Q: What does r2SCAN give for Ag₃AuIn₂ (Cmmm, orthorhombic)?
A: The reflectivity for light of wavelength 450 nm is 77 %, the reflectivity for light of wavelength 550 nm is 81 %, the reflectivity for light of wavelength 633 nm is 83 % and the reflectivity for light of wavelength 650 nm is 83 %.

Q: What does r2SCAN+rVV10 give for C₈H₈HoNO₉ (P1̄, triclinic)?
A: The mh* at 14° from [11̄0] is 19 m₀ and the mh* at 14° from [110] is 43 m₀.

Task: estimate the r2SCAN result for IrPdSnZn (I4̄m2, tetragonal).
Answer: EFG tensor eigenvalue Vzz for Pd 4.98 ×10²¹ V/m², asymmetry parameter of the electric field gradient at Pd 0.00, abs(CQ) for Pd 79.4 MHz, position of the highest-frequency peak in the palladium NQR spectrum 23.8 MHz, EFG tensor eigenvalue Vzz for Zn -2.45 ×10²¹ V/m² and asymmetry parameter of the electric field gradient at Zn 0.00

Task: estimate the HSE06 result for a gallium–hydrogen defect pair (Ga_As–Hᵢ) in zinc-blende AsGa (F4̄3m, cubic).
Answer: E_bind (positive if bound) for EF at the VBM 0.91 eV, E_bind (positive if bound) for EF at midgap 1.60 eV, E_bind (positive if bound) for EF at the CBM 0.76 eV and E_bind (positive if bound) for neutral defects 2.27 eV

Task: estimate the PBEsol result for H₃LiNi (Pm3̄m, cubic).
Answer: electronic DOS in a window of about ±0.2 eV centered on the Fermi energy 0.139 states/eV per atom, modulus of rigidity (Hill average) 61.12 GPa, Hill-averaged Young's modulus 152.1 GPa, elastic stiffness constant C11 215.3 GPa, elastic stiffness constant C12 41.10 GPa and elastic stiffness constant C44 48.06 GPa

Task: estimate the r2SCAN result for corundum-type In2O3 (R-3c).
Answer: abs(CQ) for O 2.66 MHz and position of the highest-frequency peak in the oxygen NQR spectrum 0.758 MHz

Q: What does r2SCAN give for amorphous Fe-B-Co (14 at.% B and 10 at.% Co, balance Fe) (remark: a learned potential made the glass)?
A: The ρ is 7.556 g/cm^3, the ⟨CN⟩ is 12.3, the average bond length d_avg is 2.494 Å and the formation energy is 0.0509 eV/atom.

Task: estimate the HSE06 result for θ-Al2O3 (C2/m) (+3.6% uniaxial strain along [100]).
Answer: a-axis lattice constant 12.23 Å, b-axis length 2.883 Å, c 5.560 Å, mass density 3.563 g/cm^3, mean nearest-neighbour (NN) spacing 1.786 Å and shortest center-to-vertex distance in the O coordination polyhedron 1.753 Å
Measurements on Al2O3 (C2/m) find a = 11.854, b = 2.904, c = 5.622 Å (neutron powder diffraction, on the paper's own axes). Measurements on unstrained Al2O3 (θ, C2/m) find a density of 3600 kg/m³ (approximate value).